Simulation summary

| formula | symmetry | theory | enthalpy of formation [eV/atom] | experimental value |
|---|---|---|---|---|
| UAl2 | Fd-3m | r²SCAN | -0.27 | formation enthalpy -92.45 kJ/mol (298 K, adiabatic calorimetry) |
| C8H17B10NO | P21 | r2SCAN+rVV10 | -0.14 | - |
| CaSc₂Se₄ | No. 227 | r2SCAN+rVV10 | -1.97 | - |
| Sr2PdH4 | I4/mmm | r²SCAN | -0.63 | - |